r2SCAN+rVV10 run on CrSb(10-10)/PdGa(110) interface finished: work of interfacial separation = 2.05 J/m^2, minimum distance across the interface d_min = 2.59 angstrom, contact potential Vc = 0.281 eV
r2SCAN+U run on Sr₆YCrB₆O₁₈ (R-3) finished: 1D u_rms(Sr) at 0 K = 0.040 angstrom, 1D u_rms(Y) at 0 K = 0.036 angstrom, 1D u_rms(Cr) at 0 K = 0.037 angstrom, 1D u_rms(B) at 0 K = 0.052 angstrom, 1D u_rms(O) at 0 K = 0.059 angstrom
DFT-r2SCAN run on In4Bi3N (P-43m) finished: mass density = 7.284 g/cm^3, ⟨dNN⟩ = 2.506 angstrom, a-axis lattice constant = 6.306 angstrom, average distance from N to its 4 nearest neighbors = 2.255 angstrom, average distance from Bi to its 4 nearest neighbors = 2.924 angstrom
r2SCAN+rVV10 run on CuHg2AlTe4 (Pmn21) finished: 1D u_rms(Cu) at 0 K = 0.054 angstrom, 1D u_rms(Hg) at 0 K = 0.046 angstrom, 1D u_rms(Al) at 0 K = 0.055 angstrom, 1D u_rms(Te) at 0 K = 0.041 angstrom
DFT-r2SCAN run on substitutional Sn on the Ga site at the Pt(110)/β-Ga₂O₃(100) interface, 0.94 × 10¹⁴ atoms per square centimeter (remark: the reference site may not be converged; an idealized interface; this method failed its lab check on Si and Ge) finished: segregation energy relative to bulk β-Ga₂O₃ = -1.34 eV
DFT-r2SCAN run on Lu₀.₂Bi₁.₈Sn₂O₇ (Fd-3m), random alloy (remark: The cell didn't keep the structure that is given, since the atoms of one kind of site moved 0.35 Å together, so its values are those of a distorted form) finished: ΔEf = -1.75 eV atom⁻¹
PBE0 run on cubic Y₂O₃, Va(Y)-Hf(Y) associate (remark: the host may rearrange around Hf_Y–v_Y(+2); the host may rearrange around v_Y(+1)) finished: association energy for (Hf(Y)-Va(Y))•• formed from Hf(Y)• + Va(Y)• (> 0 is attractive) = 0.11 eV
r2SCAN+rVV10 run on Mn2Te3 (C2/m) finished: total spin magnetic moment with spin-orbit coupling = 8.06 μB per formula unit
Boltzmann equation in r2SCAN run on PaCoGe (P63mc) finished: coherence fraction κC/(κP + κC) at 300 K from r2SCAN BTE calculations = 9.00 %, ratio of maximum to minimum directional lattice thermal conductivity at 300 K from the Boltzmann transport equation with the r2SCAN functional = 1.33, 300 K lattice thermal conductivity (LTC) in the lowest-κ direction from r2SCAN Boltzmann transport calculations = 1.89 W/(m·K), mean relative phonon linewidth at 300 K (BTE, r2SCAN) = 4.50 %, isotropic average of the lattice thermal conductivity tensor at 300 K (Boltzmann transport, r2SCAN meta-GGA) = 2.10 W/(m·K)
r2SCAN+rVV10 with HSE06 band edges run on MgTe (F-43m), interstitial Li, in the growth that favours it most finished: midgap formation energy = -0.06 eV
r2SCAN+U run on CoAmO3 (C2/m) (remark: One compound that might be among its lowest competing phases, Co3Am4O10 (structure by analogy, space group P2_1/c, with 68 atoms in its primitive cell), went uncalculated, so the energy above the hull may be too low) finished: convex hull distance ΔE_hull = 252 meV atom⁻¹
HISS run on WSe₂ (P-6m2) finished: computed max. energy gap near EF = 1.641 eV, computed ε(lowest unoccupied) − ε(highest occupied) = 1.641 eV; vs lab value: WSe2 (P-6m2): optical gap = 1.55 eV (film, 2 layers, photoluminescence)
r2SCAN shifted to the HSE06 gap + spin-orbit coupling run on BiKGeS₄ (P2₁/c) finished: zero-frequency electronic refractive index = 2.58, high-frequency dielectric constant = 6.65, real part of the complex refractive index at 589 nm = 2.91, birefringence in the long-wavelength limit = 0.167, birefringence value (Δn) at λ = 589 nm = 0.266, direct optical absorption onset E_onset at 1 μm⁻¹ = 2.35 eV
DFT-r2SCAN run on skutterudite Co2Ge3S3 (R-3), (10-11) surface, ending in Ge2S2 over GeS2, from the bulk band edges finished: E_vac − E_VBM = 4.96 eV
DFT-r2SCAN run on CuPO₃F (P-1), (010) face, terminated by a half-occupied layer of O over CuO, F, P, O, a half-occupied layer of O and F finished: computed surface electronic gap = 1.33 eV
GW (G0W0@r2SCAN) run on Ruddlesden–Popper Ti₃La₂Na₂O₁₀ finished: computed electronic band gap = 4.12 eV; vs lab value: band gap = 3.5 eV (powder)
DFT-r2SCAN run on NaMgH3 (Pnma) finished: pressure derivative of the highest mode frequency = 31.3 cm-1/GPa, Grüneisen parameter of the highest-frequency mode = 0.85, lowest Grüneisen parameter among modes from 50 cm-1 upward = 0.39, incompressibility = 41 GPa
PBE0 run on ZnGaInO₄ (P2/m), Fᵢ-N(O) associate, alloy in an ordered configuration (remark: N_O–F_i can rearrange into a lower defect; F_i can rearrange into a lower defect) finished: association energy for (N(O)-Fᵢ)′ formed from N(O)× + Fᵢ′ (> 0 is attractive) = -0.05 eV, association energy for (N(O)-Fᵢ)′′ formed from N(O)′ + Fᵢ′ (> 0 is attractive) = -0.43 eV
optB88-vdW run on Pb₂SiS₄ (P2₁/m) (remark: doubtful) finished: harmonic mean of the directional hole effective masses = 0.586 mₑ
r2SCAN+rVV10 with HSE06 band edges run on Nb₂PS₁₀ (P2₁2₁2), point defect Va(Nb), 4c site (0.21, 0.75, 0.43) (remark: further charges may be stable) finished: zero-phonon line for electron capture in charge state 0 = 1.60 eV, relaxation energy for electron capture in charge state 0 = 0.63 eV, average vibrational quantum for electron capture by a centre of charge 0 = 15 meV, HR factor S, lower limit (e⁻ capture, charge state 0) = 41.0, classical NMP barrier (e⁻ capture, initial charge state 0) = 0.37 eV, photoluminescence peak energy for radiative recombination of a conduction-band electron with the defect in charge state 0 = 0.96 eV
HSEsol run on HgZnCuBS₄ (I-4) finished: cell volume per atom = 17.4 A^3/atom
DFT-r2SCAN run on Cu₅MnSc₆ (Immm) finished: C11 = 143 GPa, C12 = 68.8 GPa, C13 = 54.3 GPa, C22 = 127 GPa, C23 = 69.3 GPa, C33 = 145 GPa
r2SCAN+rVV10 run on Au₂SrTe₂ (P-3m1), at T = 300 K finished: force from third-order IFCs as % of that from second-order IFCs at classical thermal displacements = 27, Γ_4ph as a percentage of Γ_total for heat-carrying phonons = 27, percentage of κ_lat carried by phonon coherences = 11
HSE06 + spin-orbit coupling run on Ca₃AsBr₃ (Pm-3m), electrons finished: thermopower S with 1e+18 carriers/cm³ at 900 K = -660 μV/K, thermopower S with 1e+19 carriers/cm³ at 900 K = -463 μV/K, thermopower S with 1e+20 carriers/cm³ at 900 K = -269 μV/K, thermopower S with 1e+21 carriers/cm³ at 900 K = -105 μV/K